First-principles data

When substitutional Ni on the Cu site (Ni_Cu) in CuAlTeS [Cc, #9] is calculated with DD-RSH-CAM, the donor level (1+/0) above Ev is 1.46 eV and the donor ionization energy (1+/0) is 1.52 eV. We ran r²SCAN with HSE06 band edges on C on N's site in ZnBeGe2N4 [I-4] (in equilibrium with the phases into which the crystal would decompose) (remark: further charges may be stable) and found that its ΔHf (EF = E_VBM + Eg/2) is 2.48 eV. When NaCuZrS3 [Pnma, #62] is calculated with HSE06, on the structure from r²SCAN, of the electrons alone, at long wavelengths, the birefringence at the HSE06 level is 0.619 and the index of refraction calculated with HSE06 is 2.493. When BaAg4Se3 [Cmcm, #63] is calculated with MACE-MPA-0 (machine-learned potential), the wavenumber of the lowest-lying optical phonon at the Brillouin zone centre (negative if imaginary) is 19.44 cm^-1. When Si12O23 [C2, #5] is calculated with r2SCAN, the E_f is -2.94 eV atom⁻¹. When La2Nb12W3O37 [C2/m, #12] is calculated with PBEsol, the net magnetization is 0.00 Bohr magnetons per atom. When Nb2FeMn [Fm-3m] is calculated with SCAN, the V/N is 14.5 A^3/atom. We ran r²SCAN+U on Cs3FeO4 [Imm2, #44] and found that its average Bader charge of Cs is 0.85 e, its average Bader charge of Fe is 1.82 e and its average Bader charge of O is -1.09 e. When Mo6AlPt [Pm-3, #200] (superlattice with a 1 + 1 repeat) is calculated with PET-MAD-S 1.6 (machine-learned potential), the bulk modulus is 218 GPa. When TiO(SeO4) [C2/c, #15] is calculated with r2SCAN, the Pugh ratio (K/G) is 1.53, the P-wave velocity VP is 5.54 km/s, the sound velocity vT (shear mode) is 3.28 km/s, the average speed of sound is 3.63 km/s, the Debye temperature θD is 458 K and the amorphous limit of the lattice thermal conductivity is 1.2 W/mK. We ran r²SCAN and r²SCAN+rVV10 on Ca2CdAs2 [Cmc2_1, #36] (remark: signs depend on the cell's orientation) and found that its linear electrooptic coefficient r33 (electronic only) is 1.19 pm/V, its linear electrooptic coefficient r51 (electronic only) is -0.54 pm/V, its linear electrooptic coefficient r23 (electronic only) is 0.48 pm/V, its linear electrooptic coefficient r13 (electronic only) is -0.52 pm/V and its linear electrooptic coefficient r42 (electronic only) is 0.51 pm/V. When BiAsO4 [P21/c] is calculated with HSE06, on the structure from r²SCAN, of the electrons alone, at long wavelengths, the birefringence at the HSE06 level is 0.071 and the index of refraction calculated with HSE06 is 2.082. When BiAsO4 (P21/c) is measured, the refractive index is 2.2 (rooseveltite, at 589 nm). When Ni3Pt7B [Cmcm, #63] is calculated with r2SCAN (remark: the magnetic order is undecided), the net magnetization is 0.35 Bohr magnetons per atom. We ran r²SCAN+rVV10 on C27H20Br2O3 [P1] and found that its n(Br 4p) per atom summed over filled states is 5.0 and its centre of gravity of the occupied Br 4p states with respect to the top of the valence band is -2.09 eV. When Cu3VSe4 [P-43m, #215] is calculated with r2SCAN, the average vibrational frequency of the copper atoms is 145 cm^-1, the average vibrational frequency of the vanadium atoms is 297 cm^-1 and the average vibrational frequency of the selenium atoms is 166 cm^-1. When CV2 [P-3m1] is calculated with PET-MAD-S 1.6 (machine-learned potential), the V/N is 10.7 A^3/atom. Experimentally, CV2 (Pbcn) has a volume of 10.99 Å³/atom (diffraction). We ran r2SCAN on Ba5Ta2O10 [Cmc2_1, #36] and found that its calculated smallest same-k valence-to-conduction gap with SOC is 3.48 eV. We ran r2SCAN on Fe2NiIr [Cmmm, #65] and found that its color coordinate L* is 85, its redness (a*) is -2, its b* is 1 and its chroma (C*ab) is 3. When CuInGa4Se8 [P-42m, #111] is calculated with r²SCAN+rVV10 and r²SCAN, the highest electromechanical coupling k² in the thickness-shear mode is 0.5 %, the largest effective e31 of a substrate-clamped film is 0.12 C m⁻² and the max. energy harvesting FoM is 0.15 GPa. When Hf2AuZn6 [P-3m1] is calculated with r2SCAN, the Fermi-level DOS including spin-orbit effects is 0.55 per eV per atom. We ran rVV10 on TeCl3 [Cm, #8] (under 4 GPa pressure) and found that its wavenumber of the lowest-lying optical phonon at the Brillouin zone centre (negative if imaginary) is 58.27 cm^-1. We ran r²SCAN+rVV10 on InZr3Te6 [P21/m] and found that its minimum Zr–Te interatomic distance is 2.85 Å and its minimum In–Te interatomic distance is 3.20 Å. We ran PET-OMat-S (machine-learned potential) on TiPdAl [P63/mmc] and found that its Voigt–Reuss–Hill shear modulus is 48.25 GPa, its polycrystalline Young's modulus (Hill) is 129.6 GPa, its elastic stiffness constant C11 is 247.1 GPa, its elastic stiffness constant C12 is 110.8 GPa, its elastic stiffness constant C13 is 77.59 GPa and its elastic stiffness constant C33 is 219.2 GPa. When GeV2O4F2 [Pnma, #62] is calculated with r²SCAN+U shifted to the HSE06 gap, the energy at which direct absorption first reaches 1 per micrometre is 3.23 eV, the calculated optical absorption onset relative to Eg is 0.09 eV, the energy at which direct absorption first reaches 10 per micrometre is 3.50 eV, the 589 nm absorption coefficient due to k-conserving transitions is 0.00 per μm and the ideal PCE at 0.5 μm absorber thickness (direct transitions only) is 2.6 %. We ran DD-PBE0 on GaN [R3m] (+1.6% biaxial strain in the (0001) plane) and found that its calculated electronic band gap is 2.93 eV. In the lab, unstrained GaN (P63mc) shows a band gap of 3.4 eV (bulk). We ran r2SCAN on Ti4NbNi4P4 [I4/m, #87] and found that its n(P 3p) per atom summed over filled states is 3.8 and its P 3p-band center vs. EF (occupied states) is -5.03 eV. When Sn2GeS3Se3 [P3m1, #156] is calculated with LDA, the E_f is -0.32 eV atom⁻¹. We ran r2SCAN on SrYCuSe2S [Cmcm] and found that its C11 is 124 GPa, its C12 is 35.2 GPa, its C13 is 26.7 GPa, its C22 is 88.8 GPa, its C23 is 36.0 GPa and its C33 is 114 GPa. We ran r2SCAN on Ti6TaAl5 [Cmmm, #65] and found that its ρλ product along the least favorable axis is 25.2 ×10⁻¹⁶ Ω m². We ran HSE06 on substitutional S on the As site (S_As) in CdAs2 [I4_122, #98] (remark: further charges may be stable) and found that its donor level (1+/0) above Ev is 0.93 eV and its donor ionization energy (1+/0) is 0.00 eV. We ran HSE06 with r²SCAN's spin-orbit shift on a MgAl2S4/PtTeSe heterobilayer and found that its calculated band gap Eg of the bottom layer is 1.131 eV and its calculated band gap Eg of the top layer is 3.018 eV. We ran r2SCAN on the Hf4GaSi(201) surface [P4/mcc, #124] and found that its γ_surf is 2.30 J m⁻².